Calculated properties

| Crystal | Symmetry | System | Theory | Remark | Result | expt. |
|---|---|---|---|---|---|---|
| BiCa₂Rb₂P | No. 99 | - | r2SCAN+rVV10 | - | volume 37.0 Å³ per atom | - |
| C₁₃H₁₅ClN₂O | No. 4 | - | HSE | - | calculated band gap 3.47 eV | - |
| interface between PtGe and ZnS(110) | - | - | r²SCAN | - | interface energy 0.85 J/m² | - |
| Li4TeO5 | I4/m | - | r2SCAN, without spin-orbit coupling, over all directions | - | electron effective mass 0.74 electron masses | - |
| PuCr₂Na₂S₆ | No. 12 | - | r2SCAN shifted to the HSE06 gap | - | calculated onset above band gap 0.30 eV; direct absorption at 589 nm 0.00 per μm; efficiency of an ideal solar cell 0.5 μm thick by direct absorption 15.1 % | - |
| K2RbScI6 | R3 | on the lattice of K2RbYI6 | r²SCAN | - | lowest optical phonon at the zone centre (negative if imaginary) 28.20 cm⁻¹ | - |
| Au₂Ti₈C₃N₃ | No. 164 | - | r²SCAN | - | bulk modulus 217 GPa | - |
| antifluorite rubidium(I) oxide | - | external pressure of 2 GPa | DSH+SOC | - | calculated band gap 4.60 eV | - |
| Pd₆NiTa | No. 139 | - | r²SCAN | metallic, and in good metals electrons carry most of the heat | bulk over shear modulus 2.54; longitudinal sound speed 4.93 km/s; transverse sound speed 2.51 km/s; mean sound speed 2.81 km/s; Debye temperature 342 K; minimum lattice thermal conductivity 0.93 W/(m K) | - |
| Sn₂V | No. 180 | - | r²SCAN | - | plasma frequency 1.57 eV; rms Fermi velocity 1.63 ×10⁵ m/s; resistivity times mean free path 36.0 ×10⁻¹⁶ Ω m²; lowest plasma frequency 1.48 eV; highest plasma frequency 1.62 eV; resistivity times mean free path along best axis 33.9 ×10⁻¹⁶ Ω m² | - |
| Bi₂Sr₃Ba₃SbCl₃ | No. 8 | - | PET-MAD-S 1.6 (machine-learned potential) | - | formation energy -1.80 eV per atom | - |
| X2 phase yttrium oxyorthosilicate | - | - | r2SCAN+rVV10 | - | static dielectric constant 11.2 | static permittivity 11.47 (greatest principal value, infrared generalized ellipsometry) |